Computed values

r2SCAN with the coupling to phonons predicts that P2Pd2Sr in #139 has a Sommerfeld constant γ from r2SCAN of 6.39 mJ/(mol K²). When it is measured, the Sommerfeld coefficient is 6.15 mJ/(mol K²) (by low-temperature heat capacity, on a single crystal).
r2SCAN with the coupling to phonons gives AlNi2Zr in #225 a Sommerfeld constant γ from r2SCAN of 14.64 mJ/(mol K²). When it is measured, the Sommerfeld coefficient is 13.668 mJ/(mol K²) (Heusler).